Computed values

Compound  Symmetry  System  Method  Result  experiment
CuFeSe4  P2/m  -  DFT (r2SCAN)  shear modulus of elasticity 34.6 GPa; tensile modulus 88.6 GPa; Poisson ratio 0.28; mass per unit volume 6.17 g/cm3; bulk modulus B 65.3 GPa; elastic anisotropy index Aᵁ 0.33  -
IGZO  P2/m  W dopant on an In site next to a Zn antisite on the Ga site, ordered alloy  PBE0  ε(+/2+) − Ev 2.73 eV; ε(0/+) − Ev 3.28 eV  -
CaCuGe2O6  P21/c  -  DFT (r2SCAN)  volume 11.7 Å³ per atom  volume 11.70 Å³/atom (100 K, diffraction)
La3InGe2  Immm  -  DFT (r2SCAN)  imaginary dielectric function ε2 (interband only) at 0.5 eV 37; imaginary dielectric function ε2 (interband only) at 0.75 eV 27; imaginary dielectric function ε2 (interband only) at 1 eV 33; imaginary dielectric function ε2 (interband only) at 1.25 eV 26; imaginary dielectric function ε2 (interband only) at 1.5 eV 25; imaginary dielectric function ε2 (interband only) at 2 eV 17  -
Mg5Au3  P6_3/mcm  -  DFT (r2SCAN)  imaginary dielectric function ε2 (interband only) at 3 eV 5.3; imaginary dielectric function ε2 (interband only) at 5 eV 2.9  -
La3FeSn  Pm-3m  -  DFT (r2SCAN)  lightness (L*) 77; color coordinate a* 0.00; color parameter b* 1; C*ab 1  -
B7P2As3Sb2  R3m  -  DFT (r2SCAN)  lowest zone-centre optic mode frequency (negative when imaginary) 66.52 1/cm  -
Y6Co2Te  Immm  -  DFT (r2SCAN)  shortest Co–Co distance 2.22 angstrom; distance between the nearest yttrium and cobalt atoms 2.71 angstrom; distance between the nearest yttrium and tellurium atoms 3.08 angstrom  -